r2SCAN+rVV10 run on Ta₂As [P6₃/mmc] finished: V/N = 17.5 Å³ per atom
r2SCAN+U run on LiCr₂SbO₆ [R3] finished: V/N = 10.3 Å³ per atom
r2SCAN run on Li₄FeN₂ [Immm] finished: V/N = 12.7 Å³ per atom
LDA run on ordered ZrSe₀.₅Te₁.₅ [P3m1], -0.5% biaxial strain parallel to (0001) finished: V/N = 27.7 Å³ per atom
r2SCAN+U run on CoTeO₄ [P2₁/c] finished: V/N = 11.2 Å³ per atom
r2SCAN run on Ti₃Re₃Ge₂Si [P-62m] finished: V/N = 14.7 Å³ per atom
r2SCAN run on Li₃RhAl₂ [Amm2] finished: V/N = 14.1 Å³ per atom
r2SCAN run on GdNbH₈ [C2/c] finished: V/N = 8.6 Å³ per atom
r2SCAN run on AlB2-type ScB₂ finished: V/N = 10.1 Å³ per atom; vs lab value: volume 10.08 Å³/atom (diffraction)
r2SCAN+rVV10 run on LaRuCH₂ [P4/mmm] finished: V/N = 11.5 Å³ per atom
PBEsol run on In₂Al₂S₃Se [Pm], -0.75% biaxial strain parallel to (010) finished: V/N = 21.9 Å³ per atom
PET-OMAD-S (machine-learned potential) run on bcc Na, at 4 GPa finished: V/N = 27.0 Å³ per atom; vs lab value: Na (Im-3m) at ambient pressure: volume 37.98 Å³/atom (78 K, diffraction)
r2SCAN run on Li₂PdCd [Fm-3m] finished: V/N = 14.9 Å³ per atom
LAK run on Al₃AsSb₂ [P3m1] finished: V/N = 28.3 Å³ per atom
r2SCAN+rVV10 run on α-P4S4 [C2/c] finished: V/N = 23.2 Å³ per atom; vs lab value: volume 23.57 Å³/atom (diffraction)
r2SCAN run on Li₂AgPb [Fm-3m] finished: V/N = 18.0 Å³ per atom; vs lab value: Li2AgPb (F-43m): volume 18.61 Å³/atom (diffraction)
r2SCAN run on SiHS [R-3] finished: V/N = 25.4 Å³ per atom
PBEsol run on wurtzite ZnO, at 2 GPa finished: V/N = 11.6 Å³ per atom; vs lab value: ZnO (P63mc) at ambient pressure: volume 11.80 Å³/atom (diffraction)
r2SCAN+U run on FeRhO₃ [R3c] finished: V/N = 10.4 Å³ per atom
PBEsol run on ZrAg₂Cd [Fm-3m] finished: V/N = 18.4 Å³ per atom
r2SCAN+rVV10 run on RbTe9 [C2], no spin finished: V/N = 39.1 Å³ per atom
r2SCAN+rVV10 run on Ca₂ThSn₂As₄ [P-3m1] finished: V/N = 26.5 Å³ per atom
PBE run on Y₂Ir₅B₂ [R-3m] finished: V/N = 15.2 Å³ per atom
r2SCAN+D3(BJ) run on alpha′-Ag3In [Pm-3m], at 2.5 GPa finished: V/N = 17.5 Å³ per atom; vs lab value: Ag3In (Pm-3m) at ambient pressure: volume 17.79 Å³/atom (diffraction)
PBE run on Na₂Mn₂S₃ [P2₁/m] finished: V/N = 22.8 Å³ per atom
MACE-MPA-0 (machine-learned potential) run on Ca₂NH [P-3m1] finished: V/N = 16.9 Å³ per atom; vs lab value: Ca2NH (Fd-3m): volume 16.28 Å³/atom (293 K, diffraction)
r2SCAN run on NaTmHg2Tl4 [P4/mmm] finished: V/N = 25.5 Å³ per atom
r2SCAN run on NbReSi [P-62m] finished: V/N = 14.8 Å³ per atom
PBE run on BaCdO2 [Pnma] finished: V/N = 17.4 Å³ per atom; vs lab value: volume 16.86 Å³/atom (diffraction)
r2SCAN run on TiCu₂Al [P4mm] finished: V/N = 13.6 Å³ per atom; vs lab value: TiCu2Al (Fm-3m): volume 13.66 Å³/atom (diffraction)
r2SCAN+rVV10 run on Cs₂WS₄ [Pmn2₁] finished: V/N = 33.8 Å³ per atom; vs lab value: Cs2WS4 (Pnma): volume 33.20 Å³/atom (170 K, diffraction)
r2SCAN+rVV10 run on KBa₂SbO [Cmcm] finished: V/N = 30.7 Å³ per atom